Simulation summary

Crystal & Symmetry & Case & Method & Remark & Result & lab value \\
\hline
1T-IrTe$_2$ & - & - & r2SCAN+rVV10 & - & resistivity × MFP, worst axis 20.8 ×10⁻¹⁶ Ω m² & - \\
tetragonal Cs$_4$Au$_2$Te & I$\bar{4}$2d & - & DFT-r2SCAN & - & average partial charge on cesium by Bader partitioning 0.76 e; average partial charge on gold by Bader partitioning -0.81 e; average partial charge on tellurium by Bader partitioning -1.41 e & - \\
Ta2AlC MAX phase & P63/mmc & - & PET-OMAD-S (machine-learned potential) & - & lowest zone-center optical phonon frequency (negative if imaginary) 60.32 cm^-1 & - \\
rhombohedral SrCaPI & R3m & - & r2SCAN+rVV10 & - & distance to the convex hull 7 meV/atom; E$_{coh}$ 3.95 eV per atom; crystallographic density D$_x$ 3.75 g/cm^3; formation enthalpy with spin-orbit coupling -1.650 eV per atom & - \\
scheelite-type LuVO$_4$ & I4$_1$/a & electron carriers & HSE06 + SOC & - & thermoelectric power at 300 K and a carrier density of 1e+18 cm⁻³ -613 μV/K; thermoelectric power at 300 K and a carrier density of 1e+19 cm⁻³ -416 μV/K; thermoelectric power at 300 K and a carrier density of 1e+20 cm⁻³ -225 μV/K; thermoelectric power at 300 K and a carrier density of 1e+21 cm⁻³ -81 μV/K & - \\
Ni2In-type SrF2 & P63/mmc & - & DFT-PBEsol & - & average volume per atom 14 Å³ per atom & SrF2 (Fm-3m): volume = 15.54 Å³/atom (diffraction) \\
tetragonal ScZrGe & P4/nmm & - & DFT-r2SCAN & - & bare plasma frequency ω$_{pl}$ 3.02 eV; square root of the mean-square Fermi velocity 3.57 ×10⁵ m/s; ρ$_0$ × λ 20.6 ×10⁻¹⁶ Ω m²; smallest intraband plasma frequency 1.90 eV; largest intraband plasma frequency 3.45 eV; product of bulk resistivity and mean free path (ρ$_{0λ}$) along the optimal axis 16.5 ×10⁻¹⁶ Ω m² & - \\
hexagonal WSi2 & P6222 & - & HSE06 + SOC & - & undoped thermopower at 300 K with ∇T along a -80 μV/K; undoped thermopower at 600 K with ∇T along a -77 μV/K; undoped thermopower at 900 K with ∇T along a -62 μV/K; undoped c-axis Seebeck coefficient at 300 K -11 μV/K; undoped c-axis Seebeck coefficient at 600 K 43 μV/K; undoped c-axis Seebeck coefficient at 900 K 92 μV/K & - \\
Be2SnSiAs4 & I-4 & at 600 K & DFT-r2SCAN & - & frequency at which the normalised accumulated lattice thermal conductivity reaches 50% 57 cm^-1; frequency at which the normalised accumulated lattice thermal conductivity reaches 90% 130 cm^-1 & - \\
orthorhombic Ru$_2$Si & Pnma & - & r2SCAN with the coupling to phonons & - & linear specific heat coefficient γ$_{el}$ (r2SCAN, incl. any SOC correction) 7.22 mJ/(mol K²) & - \\
1L-HfS$_2$ in contact with TaN (100) & - & - & r2SCAN+rVV10 & - & unrelaxed work of separation W$_{sep}$ 1.92 J/m2; interface distance d 2.52 Å; contact work function 3.09 eV; change in E$_{vac}$ after adding the 2D layer 1.90 eV & - \\
triclinic Cu$_3$Fe$_4$V$_6$O$_{24}$ & P$\bar{1}$ & - & r2SCAN+U & - & highest magnetic moment on any atom 3.92 Bohr magnetons; magnetic polarization J 0.00 T; magnetic energy difference ΔE = E$_{other}$ − E$_{FM}$ (lowest-energy other order) -11 meV per magnetic atom & - \\
Sr2RhIr3Ga4 & P-4m2 & - & DFT-r2SCAN & - & principal component of the electric field gradient at the strontium site 0.56 ×10²¹ V/m²; η of the EFG at Sr 0.82; Sr quadrupolar coupling magnitude 4.12 MHz; highest-frequency Sr NQR line 0.648 MHz; principal component of the electric field gradient at the rhodium site 8.21 ×10²¹ V/m²; η of the EFG at Rh 0.00 & - \\
cubic SrZn$_3$Ti$_4$O$_{12}$ & Im$\bar{3}$ & - & r2SCAN shifted to the HSE06 gap & - & optical absorption edge at 10 μm⁻¹ (direct transitions only) 3.89 eV; coefficient of direct absorption for 589 nm light 0.00 per μm; ideal solar cell efficiency for a 0.5 μm thick absorber with direct absorption only 0.5 % & - \\
orthorhombic Cd$_3$ZnS$_2$Te$_2$ & Pmm2 & - & PBEsol+D3(BJ) & - & harmonic mean of the directional hole effective masses 0.150 m_0 & - \\
Mn4NiAuN2 & P-6m2 & (11-20) surface, 4.2 Å film & DFT-r2SCAN & - & total magnetic moment per atom 2.1 μ_B/atom & - \\
Zr4CoGa & P4/mcc & (101) surface, 8.3 Å film & DFT-PBEsol & - & surface energy σ 1.9 J/m2 & - \\
monoclinic Nd$_3$Si$_2$S$_8$Br & C2/c & - & DFT-r2SCAN & 4f levels left out & distance to the convex hull 0.0 meV/atom; crystallographic density D$_x$ 4.15 g/cm^3 & density = 4.261 g/cm³ (single crystal, calculated from the X-ray cell) \\
chalcopyrite BeGeAs$_2$ & - & - & DFT-r2SCAN & - & total magnetic moment per atom 0.0 μ_B/atom & - \\
BaNi2Al5 & Immm & - & DFT-r2SCAN & - & Ni quadrupolar coupling magnitude 4.83 MHz; highest-frequency Ni NQR line 2.50 MHz & - \\
orthorhombic CdAsP & I2$_1$2$_1$2$_1$ & electron carriers & r2SCAN + SOC & The undoped crystal's own electrons and holes change the coefficient by 10 μV/K or more up to 10¹⁸ per cm³ at 900 K, and the second set's often at heavier doping and lower temperature too. Those values hang on the gap, and on giving electrons and holes the same relaxation time. r2SCAN usually makes a gap too narrow. HSE06 gives these bands a gap of 1.16 eV & thermoelectric power at 900 K and a carrier density of 1e+18 cm⁻³ -471 μV/K; thermoelectric power at 900 K and a carrier density of 1e+19 cm⁻³ -350 μV/K; thermoelectric power at 900 K and a carrier density of 1e+20 cm⁻³ -172 μV/K & - \\
Ti2Te3Se & Pm & - & r2SCAN+rVV10 & - & heat of formation -0.9 eV per atom & - \\
tetragonal Cs$_2$BaCu$_2$F$_7$ & I4/mmm & - & DFT-r2SCAN & - & distance to the convex hull 57 meV/atom; E$_{coh}$ 4.16 eV per atom; crystallographic density D$_x$ 5.37 g/cm^3 & - \\
Sc2SnS4 & Cmc21 & - & r2SCAN+rVV10 & - & average volume per atom 21 Å³ per atom & - \\